formula	space group	method	K [GPa]	experimental value
yttrium borate	P-1	r2SCAN	89.8	YBO3 (monoclinic pseudo-vaterite, C2/c): bulk modulus = 164 GPa (high-pressure powder XRD)